In experiments on AgCl (Fm-3m), the band gap is 3.0 eV. At the hybrid DFT (HSE06) level, rock-salt silver chloride (space group Fm3̄m) shows a computed Eg of 2.41 eV.
At the hybrid DFT (HSE06) level, Na3PaNp3S8 (space group R-3m) shows a computed Eg of 1.46 eV.
At the an optimally tuned hybrid level, the thulium silver molybdenum oxide TmAgMo₂O₈ (space group P2/c) (remark: 4f levels left out) shows a computed Eg of 3.79 eV.
In experiments on Sr2YTaO6 (P21/c) at ambient pressure, the band gap is 4.7 eV (powder, diffuse reflectance). According to GLLB-SC, double perovskite strontium yttrium tantalate (pressurized to 12 GPa) has a computed Eg of 6.96 eV.
At the DD-r2SCANH level, Ba2LaNbO6 (space group C2/m) shows a computed Eg of 5.26 eV.
According to r2SCAN+rVV10, BaBiSe₂F (space group P4/nmm) has a computed Eg of 0.86 eV.
According to DFT (r2SCAN), the (101̄1) face of Ba₃Sr₂In₄ intermetallic (space group P3̄m1) (thickness t = 4.6 Å) has a computed Eg of 0.00 eV.
At the GAM level, RhNiCu₆ intermetallic (space group P4/mmm) shows a computed Eg of 0.00 eV.
At the hybrid DFT (HSE06) level, the silver indium chloride AgInCl₅ (space group C2/c) shows a computed Eg of 1.55 eV.
At the HSE12 level, ScIr₃ intermetallic (space group Pm3̄m) (using the VIr₃ cell parameters) shows a computed Eg of 0.00 eV.
According to hybrid DFT (HSE06), the gallium aluminum antimonide GaAlSb₂ (space group R3m) has a computed Eg of 1.00 eV.
According to hybrid DFT (HSE06), MnP-type ZrTe (space group Pnma) (at 2 GPa) has a computed Eg of 0.00 eV.
According to hybrid DFT (HSE06), the hafnium cobalt silicide Hf₄Co₄Si₇ (space group I4/mmm) has a computed Eg of 0.00 eV.
According to DD-r2SCANH with spin-orbit coupling, the strontium calcium zinc phosphide SrCaZnP₂ (space group Cmc2₁) has a computed Eg of 1.17 eV.
At the hybrid DFT (HSE06) level, the (100) face of Ba₂Y₂Ge₂O (space group I4/mmm) (thickness t = 4.6 Å) shows a computed Eg of 0.16 eV.
According to N12-SX, a sheet of InPbClI2 (space group Cmcm) (3 layers) has a computed Eg of 2.86 eV.
Measurements on unstrained MoP (P-6m2) find a band gap of 0 eV (a metal, no gap). According to hybrid DFT (HSE06), MoP (space group P-6m2) (+2% biaxial strain in the (11-20) plane, other dimensions held) has a computed Eg of 0.00 eV.
At the rev-vdW-DF2 level, Ti₂Ir intermetallic (space group I4/mmm) shows a computed Eg of 0.00 eV.
At the hybrid DFT (HSE06) level, the (110) face of cadmium mercury telluride Cd₂HgTe₃ (space group Cmc2₁) (thickness t = 13.8 Å) shows a computed Eg of 1.75 eV.
At the hybrid DFT (HSE06) level, γ-Ca2SiO4 (space group Pnma) shows a computed Eg of 5.93 eV.
At the DD-RSH-CAM with spin-orbit coupling level, AsSeI (space group P21/c) (on the r2SCAN+rVV10 structure) shows a computed Eg of 2.15 eV.
At the HSE06+D3 level, Cu₂BeGeTe₄ (space group I4̄) shows a computed Eg of 0.86 eV.
At the hybrid DFT (HSE06) level, PbTeO4 (space group C2/c) shows a computed Eg of 3.17 eV.
At the HISS level, AgAuCuVTe₄ (space group P222) (remark: doubtful: the k-points may have missed a band edge, or a crossing of bands) shows a computed Eg of 1.20 eV.